Calculations on CaC2O4 (Pmna) with r2SCAN meta-GGA yield a vibrational entropy (50 K) of 11.2 J/(mol K), a vibrational entropy (100 K) of 35.7 J/(mol K), a vibrational entropy (200 K) of 83.3 J/(mol K), a vibrational entropy (298 K) of 121.8 J/(mol K), a vibrational entropy (600 K) of 208.6 J/(mol K) and a vibrational entropy (1000 K) of 285.6 J/(mol K). With r2SCAN meta-GGA, we obtain for Sr3(BO3)As (P63/mmc) a vibrational entropy (50 K) of 20.8 J/(mol K), a vibrational entropy (100 K) of 70.4 J/(mol K), a vibrational entropy (200 K) of 152.8 J/(mol K), a vibrational entropy (298 K) of 212.0 J/(mol K), a vibrational entropy (600 K) of 331.2 J/(mol K) and a vibrational entropy (1000 K) of 426.4 J/(mol K). With r2SCAN meta-GGA, we obtain for Fr2TlF3 (#63) a vibrational entropy (50 K) of 72.6 J/(mol K), a vibrational entropy (100 K) of 145.8 J/(mol K), a vibrational entropy (200 K) of 238.2 J/(mol K), a vibrational entropy (298 K) of 295.2 J/(mol K), a vibrational entropy (600 K) of 398.4 J/(mol K) and a vibrational entropy (1000 K) of 474.6 J/(mol K). With r2SCAN+rVV10, we obtain for Mn(SCN)2 (#12) a vibrational entropy (50 K) of 17.5 J/(mol K), a vibrational entropy (100 K) of 54.6 J/(mol K), a vibrational entropy (200 K) of 119.7 J/(mol K), a vibrational entropy (298 K) of 168.0 J/(mol K), a vibrational entropy (600 K) of 266.7 J/(mol K) and a vibrational entropy (1000 K) of 346.5 J/(mol K). With r2SCAN meta-GGA, we obtain for beta-Na2S2 a vibrational entropy (50 K) of 11.6 J/(mol K), a vibrational entropy (100 K) of 42.4 J/(mol K), a vibrational entropy (200 K) of 94.8 J/(mol K), a vibrational entropy (298 K) of 130.4 J/(mol K), a vibrational entropy (600 K) of 197.6 J/(mol K) and a vibrational entropy (1000 K) of 248.0 J/(mol K). When Na2S2 (P-62m) is measured, the standard entropy is 25 cal/(mol K) (298 K). With r2SCAN meta-GGA, we obtain for Ca5P8 (#12) a vibrational entropy (50 K) of 20 J/(mol K), a vibrational entropy (100 K) of 88 J/(mol K), a vibrational entropy (200 K) of 231 J/(mol K), a vibrational entropy (298 K) of 339 J/(mol K), a vibrational entropy (600 K) of 551 J/(mol K) and a vibrational entropy (1000 K) of 714 J/(mol K). Calculations on BaBiSbO6 (#163) with r2SCAN meta-GGA yield a vibrational entropy (50 K) of 24.3 J/(mol K), a vibrational entropy (100 K) of 65.7 J/(mol K), a vibrational entropy (200 K) of 141.3 J/(mol K), a vibrational entropy (298 K) of 204.3 J/(mol K), a vibrational entropy (600 K) of 341.1 J/(mol K) and a vibrational entropy (1000 K) of 450.0 J/(mol K). With r2SCAN meta-GGA, we obtain for PrZr2F11 (#72) a vibrational entropy (50 K) of 31 J/(mol K), a vibrational entropy (100 K) of 102 J/(mol K), a vibrational entropy (200 K) of 242 J/(mol K), a vibrational entropy (298 K) of 351 J/(mol K), a vibrational entropy (600 K) of 574 J/(mol K) and a vibrational entropy (1000 K) of 748 J/(mol K). With r2SCAN meta-GGA, we obtain for NaSr3Be3(BO3)3F4 (#160) a vibrational entropy (50 K) of 32 J/(mol K), a vibrational entropy (100 K) of 110 J/(mol K), a vibrational entropy (200 K) of 271 J/(mol K), a vibrational entropy (298 K) of 407 J/(mol K), a vibrational entropy (600 K) of 715 J/(mol K) and a vibrational entropy (1000 K) of 980 J/(mol K). With r2SCAN meta-GGA, we obtain for BaYGe4N7 (#186) a vibrational entropy (50 K) of 17 J/(mol K), a vibrational entropy (100 K) of 65 J/(mol K), a vibrational entropy (200 K) of 164 J/(mol K), a vibrational entropy (298 K) of 247 J/(mol K), a vibrational entropy (600 K) of 434 J/(mol K) and a vibrational entropy (1000 K) of 590 J/(mol K). With r2SCAN meta-GGA, we obtain for Fe6GaSi (#123) a vibrational entropy (50 K) of 8.8 J/(mol K), a vibrational entropy (100 K) of 47.2 J/(mol K), a vibrational entropy (200 K) of 137.6 J/(mol K), a vibrational entropy (298 K) of 205.6 J/(mol K), a vibrational entropy (600 K) of 337.6 J/(mol K) and a vibrational entropy (1000 K) of 438.4 J/(mol K). Calculations on Ba3CaMo2O9 (#5) with r2SCAN+U yield a vibrational entropy (50 K) of 34 J/(mol K), a vibrational entropy (100 K) of 114 J/(mol K), a vibrational entropy (200 K) of 260 J/(mol K), a vibrational entropy (298 K) of 374 J/(mol K), a vibrational entropy (600 K) of 606 J/(mol K) and a vibrational entropy (1000 K) of 790 J/(mol K). With r2SCAN+rVV10, we obtain for Mg2Ga2Se5 (#164) a vibrational entropy (50 K) of 36.9 J/(mol K), a vibrational entropy (100 K) of 108.9 J/(mol K), a vibrational entropy (200 K) of 226.8 J/(mol K), a vibrational entropy (298 K) of 308.7 J/(mol K), a vibrational entropy (600 K) of 459.9 J/(mol K) and a vibrational entropy (1000 K) of 573.3 J/(mol K). With r2SCAN meta-GGA, we obtain for Cu7Al (#225) a vibrational entropy (50 K) of 17.6 J/(mol K), a vibrational entropy (100 K) of 74.4 J/(mol K), a vibrational entropy (200 K) of 177.6 J/(mol K), a vibrational entropy (298 K) of 249.6 J/(mol K), a vibrational entropy (600 K) of 384.0 J/(mol K) and a vibrational entropy (1000 K) of 484.8 J/(mol K). Calculations on SrLaCoFeO6 (#8) with r2SCAN+U yield a vibrational entropy (50 K) of 13 J/(mol K), a vibrational entropy (100 K) of 51 J/(mol K), a vibrational entropy (200 K) of 139 J/(mol K), a vibrational entropy (298 K) of 214 J/(mol K), a vibrational entropy (600 K) of 370 J/(mol K) and a vibrational entropy (1000 K) of 493 J/(mol K). With r2SCAN+U, we obtain for YCrTeO6 (#163) a vibrational entropy (50 K) of 7.2 J/(mol K), a vibrational entropy (100 K) of 31.5 J/(mol K), a vibrational entropy (200 K) of 91.8 J/(mol K), a vibrational entropy (298 K) of 149.4 J/(mol K), a vibrational entropy (600 K) of 279.9 J/(mol K) and a vibrational entropy (1000 K) of 388.8 J/(mol K). Calculations on Sr2HfS4 (Pbam) with r2SCAN+rVV10 yield a vibrational entropy (50 K) of 25.2 J/(mol K), a vibrational entropy (100 K) of 75.6 J/(mol K), a vibrational entropy (200 K) of 164.5 J/(mol K), a vibrational entropy (298 K) of 226.8 J/(mol K), a vibrational entropy (600 K) of 343.7 J/(mol K) and a vibrational entropy (1000 K) of 431.9 J/(mol K). With r2SCAN meta-GGA, we obtain for cubic SrF2 (Fm-3m) a vibrational entropy (50 K) of 4.8 J/(mol K), a vibrational entropy (100 K) of 21.0 J/(mol K), a vibrational entropy (200 K) of 55.5 J/(mol K), a vibrational entropy (298 K) of 81.3 J/(mol K), a vibrational entropy (600 K) of 130.8 J/(mol K) and a vibrational entropy (1000 K) of 168.6 J/(mol K). Experimentally, SrF2 (Fm-3m) has a standard entropy of 82.11 J/(mol K) (298.15 K, evaluated compilation). With r2SCAN+rVV10, we obtain for AgAlGeTe4 (#82) a vibrational entropy (50 K) of 57.4 J/(mol K), a vibrational entropy (100 K) of 128.8 J/(mol K), a vibrational entropy (200 K) of 228.2 J/(mol K), a vibrational entropy (298 K) of 293.3 J/(mol K), a vibrational entropy (600 K) of 412.3 J/(mol K) and a vibrational entropy (1000 K) of 500.5 J/(mol K). With r2SCAN meta-GGA, we obtain for MgZrN2 (#62) a vibrational entropy (50 K) of 2.4 J/(mol K), a vibrational entropy (100 K) of 11.6 J/(mol K), a vibrational entropy (200 K) of 38.8 J/(mol K), a vibrational entropy (298 K) of 64.8 J/(mol K), a vibrational entropy (600 K) of 124.0 J/(mol K) and a vibrational entropy (1000 K) of 172.4 J/(mol K). Calculations on Fe8Co (I4/mmm) with r2SCAN meta-GGA yield a vibrational entropy (50 K) of 9.0 J/(mol K), a vibrational entropy (100 K) of 51.3 J/(mol K), a vibrational entropy (200 K) of 153.0 J/(mol K), a vibrational entropy (298 K) of 229.5 J/(mol K), a vibrational entropy (600 K) of 378.9 J/(mol K) and a vibrational entropy (1000 K) of 491.4 J/(mol K). Calculations on ε-VO(PO4) (Cc) with r2SCAN meta-GGA yield a vibrational entropy (100 K) of 23.8 J/(mol K), a vibrational entropy (200 K) of 67.2 J/(mol K), a vibrational entropy (298 K) of 106.4 J/(mol K), a vibrational entropy (600 K) of 198.8 J/(mol K) and a vibrational entropy (1000 K) of 279.3 J/(mol K). Experimentally, VO(PO4) (phase not stated) has a standard entropy of 125.1 J/(mol K) (298 K). With r2SCAN meta-GGA, we obtain for monoclinic LaTaO4 (#14) a vibrational entropy (50 K) of 11.4 J/(mol K), a vibrational entropy (100 K) of 36.6 J/(mol K), a vibrational entropy (200 K) of 88.2 J/(mol K), a vibrational entropy (298 K) of 131.4 J/(mol K), a vibrational entropy (600 K) of 222.6 J/(mol K) and a vibrational entropy (1000 K) of 295.8 J/(mol K). With r2SCAN meta-GGA, we obtain for BaNiN3 (#12) a vibrational entropy (50 K) of 18.5 J/(mol K), a vibrational entropy (100 K) of 48.5 J/(mol K), a vibrational entropy (200 K) of 96.0 J/(mol K), a vibrational entropy (298 K) of 132.0 J/(mol K), a vibrational entropy (600 K) of 205.5 J/(mol K) and a vibrational entropy (1000 K) of 264.5 J/(mol K).